Computed values

Formula, Space group, System, Method, Remark, Result, measured
aluminum(III) oxide, #15, -, r2SCAN + SOC, -, r2SCAN-calculated gap including spin-orbit effects 5.26 eV, "Al2O3 (α, R-3c): band gap = 8.8 eV (300 K)"
KCO2H, Cmcm, "(100) surface, 11.7 Å film", r²SCAN, -, calculated VBM–CBM gap 4.76 eV, -
amorphous 60HfO2-28ZrO2-12SiO2 (mol%), -, -, r2SCAN+rVV10, a learned potential made the glass, mean Born charge of Hf 5.01 e; mean Born charge of O -2.43 e; mean Born charge of Si 3.66 e; mean Born charge of Zr 5.10 e, -
Fe14O15, P-1, at 600 K, r2SCAN+U, -, phonon thermal conductivity in the a direction inside one 100 nm grain 2.6 W/m·K; b-axis lattice thermal conductivity of a single 100 nm grain 2.7 W/m·K; κL ∥ c (within one 100 nm grain) 2.6 W/m·K, -
Tl3ScNp2Te6, #12, -, r2SCAN+rVV10, -, calculated min. direct gap 0.89 eV; calculated Eg (with SOC) 0.62 eV, -
Na2CuP, #63, -, DD-r2SCANH with spin-orbit coupling, -, difference between the lowest direct and fundamental band gaps (E_dir − Eg) in DD-r2SCANH 0.19 eV, -
SmFe4Al8, I4/mmm, -, r²SCAN, -, unscreened intraband plasma energy 3.88 eV; lowest bare plasma energy over all polarisations 3.07 eV; lowest plasmon energy ħω_pl 17.08 eV; percentage of solar radiation absorbed by an opaque slab 44 %; luminous transmittance of a 10 nm thick film 28 %; hyperbolic spectral bandwidth Δ(ħω) 0.00 eV, -
La4Cu3O4Se4, #121, -, r²SCAN, -, principal EFG component Vzz at the La site 8.12 ×10²¹ V/m²; ηQ(La) 0.18; magnitude of the La quadrupole coupling constant 40.5 MHz; max. NQR freq. (La) 8.64 MHz; principal EFG component Vzz at the Se site -11.4 ×10²¹ V/m²; ηQ(Se) 0.48, -
K2U3Te4O18, #2, -, r2SCAN shifted to the HSE06 gap, -, RI (long-wavelength limit) 1.99; optical permittivity ε_opt 3.95; refractive index at 589 nm 2.04; long-wavelength birefringence 0.165; birefringence (λ = 589 nm) 0.159; Abbe number (νd) 23, -
YCo12B6, #166, -, r²SCAN, -, Fermi-level density of states 0.58 per eV per atom, -
LiBa2Cu3O6, #69, "(001)-oriented surface, terminated by 2 O, with Li beneath, from the bulk band edges", r²SCAN, "The ionisation energy lies outside the usual range, so it may be wrong", valence band maximum below the vacuum level 5.23 eV, -
Ca2Cu3P4, Ibam, -, r²SCAN, -, calcium 3d density of states at the Fermi energy per eV per calcium atom 0.083; copper 3d density of states at the Fermi energy per eV per copper atom 0.10; phosphorus 3p density of states at the Fermi energy per eV per phosphorus atom 0.27, -
Na2HgO2, #139, -, r²SCAN, -, optical permittivity ε_opt 3.45; ionic contribution to the dielectric constant 2.88; RI 1.86; n_max − n_min 0.185; below-bandgap Fresnel reflectance 0.090; αe 8.19 Å³ per formula unit, -
InAs (001)/LaCu2 interface, -, -, r²SCAN, -, interface energy E_int -1.17 J/m², -
UAuSb2, #129, -, r2SCAN+rVV10, the magnetic order is undecided, net spin moment 0.66 μ_B/atom, "saturation moment per atom = 0.2 μB (1.9 K, spontaneous magnetization)"
yavapaiite-type BaGe(PO4)2, -, -, HSE, -, optical permittivity ε_opt 2.72; frequency of the lowest-lying optic mode at the zone centre 71 cm-1; maximum zone-center phonon frequency with LO-TO splitting 1243 cm-1, -